Simulation summary

| formula | symmetry | method | remark | result | observed |
|---|---|---|---|---|---|
| CuCo4GaSe8 (copper cobalt gallium selenide) | F-43m, no. 216 | HSE | - | computed minimum vertical gap between the valence and conduction bands 1.50 eV | - |
| CaVO2 (calcium vanadium oxide) | R-3m, no. 166 | r2SCANh | - | computed minimum vertical gap between the valence and conduction bands 3.04 eV; density ρ 4.44 g/cm3 | - |
| CsKLi2Se2 | P4mm | HSE | - | computed minimum vertical gap between the valence and conduction bands 3.29 eV; computed SOC-corrected band gap 3.06 eV; computed smallest same-k valence-to-conduction gap with SOC 3.15 eV | - |
| RbTaB2O6 | Pmn21, no. 31 | HSE | - | computed minimum vertical gap between the valence and conduction bands 5.46 eV | - |
| SO2 | Aea2, no. 41 | HSE | - | computed minimum vertical gap between the valence and conduction bands 4.87 eV | - |
| InGa2N3 (indium gallium nitride) | Cmc21, no. 36 | GW (G₀W₀@r2SCAN) | - | computed minimum vertical gap between the valence and conduction bands 2.28 eV; renormalisation factor Z at the valence-band maximum 0.77; quasi-particle pole strength at the conduction band bottom 0.81; computed SOC-corrected band gap 2.28 eV; computed smallest same-k valence-to-conduction gap with SOC 2.28 eV | - |
| Ba3La3Ti4NbO18 | R3m, no. 160 | HSE | - | computed minimum vertical gap between the valence and conduction bands 3.99 eV; computed SOC-corrected band gap 3.98 eV | - |
| Li3PmTb2Se6 (lithium promethium terbium selenide) | C2/m, no. 12 | HSE | 4f levels left out | computed minimum vertical gap between the valence and conduction bands 2.83 eV | - |
| Y5ScN6 (yttrium scandium nitride) | C2/m, no. 12 | HSE | - | computed minimum vertical gap between the valence and conduction bands 1.58 eV | - |
| Rb3OBr | Pnma, no. 62 | HSE | - | computed minimum vertical gap between the valence and conduction bands 2.52 eV; computed SOC-corrected band gap 2.38 eV | - |
| MgGa2S4 | P-42m | HSE | - | computed minimum vertical gap between the valence and conduction bands 3.27 eV; computed SOC-corrected band gap 3.24 eV | - |
| Li2LaPuF8 (lithium lanthanum plutonium fluoride) | I-4, no. 82 | r²SCAN | - | computed minimum vertical gap between the valence and conduction bands 1.01 eV | - |
| gamma-TeO2 | - | HSE | - | computed minimum vertical gap between the valence and conduction bands 4.58 eV; density ρ 5.37 g/cm3; E_hull (compound itself excluded from the hull) 11 meV/atom | TeO2 (alpha-TeO2 (paratellurite), P41212): smallest direct gap 3.79 eV (powder, diffuse reflectance spectroscopy); TeO2 (α (paratellurite), P41212): density 6 g/cm³ (single crystal) |
| Rb2Zn2Si8O19 | C2, no. 5 | HSE | - | computed minimum vertical gap between the valence and conduction bands 6.39 eV; computed SOC-corrected band gap 6.22 eV | - |
| Cd2TeS | P-4m2 | HSE | - | computed minimum vertical gap between the valence and conduction bands 1.38 eV | - |